First-principles data

At the r2SCAN with the coupling to phonons level, L12 LuGa3 shows an electronic heat capacity coefficient γel (r2SCAN functional) of 6.48 mJ/(mol K²). Experiment gives it a Sommerfeld coefficient of 8.52 mJ/(mol K²) (below 8 K, from the heat capacity, on a single crystal).